Compound	Symmetry	Case	Functional	Result	observed
ZrSiO4	I41/amd	Zr vacancy	r²SCAN with HSE06 band edges	emission FWHM at room temperature for electron capture in charge state -3 0.81 eV	-
ferric arsenate	No. 88	at 6 GPa	SevenNet-l3i5 (machine-learned potential)	atomic volume 9.8 A^3/atom	FeAsO4 (P21/c) at ambient pressure: volume 12.36 Å³/atom (diffraction)
CsBi₃Se₅	No. 62	-	r²SCAN+D3	calculated smallest direct band-gap energy E_g,dir 1.40 eV	-
Cs₄CmO₄	No. 12	-	r²SCAN+rVV10	formation energy from the elements -1.91 eV atom⁻¹	-